1. monoclinic Cs$_{2}$Li$_{2}$ThTe$_{4}$ [C2/m, no. 12]: r2SCAN+rVV10 (remark: without LO-TO splitting) highest-frequency Γ mode without LO–TO splitting 328 cm⁻¹
2. HfTiO4 [P21/c]: r2SCAN (remark: without LO-TO splitting) highest-frequency Γ mode without LO–TO splitting 849 cm⁻¹
3. Ru2RhPt [P2/m]: SevenNet-l3i5 (machine-learned potential) (remark: without LO-TO splitting) highest-frequency Γ mode without LO–TO splitting 205 cm⁻¹
4. Ba3Sc2ZrO9 [P-3m1], +4.5% biaxial strain in the (11-20) plane: MACE-MPA-0 (machine-learned potential) (remark: without LO-TO splitting) highest-frequency Γ mode without LO–TO splitting 622 cm⁻¹
5. HfGe2F8 [C2/m]: r2SCAN+rVV10 (remark: without LO-TO splitting) highest-frequency Γ mode without LO–TO splitting 600 cm⁻¹
6. Er2Sn2O7 [Fd-3m]: r2SCAN (remark: without LO-TO splitting) highest-frequency Γ mode without LO–TO splitting 758 cm⁻¹; vs lab value: highest zone-centre phonon = 751 cm⁻¹ (Raman)
7. hexagonal KErS$_{2}$ [P6$_{3}$/mmc, no. 194]: PET-OMat-S (machine-learned potential) (remark: without LO-TO splitting) highest-frequency Γ mode without LO–TO splitting 284 cm⁻¹
8. rhombohedral Ti$_{2}$CrN [R3m, no. 160]: MACE-MPA-0 (machine-learned potential) (remark: without LO-TO splitting) highest-frequency Γ mode without LO–TO splitting 505 cm⁻¹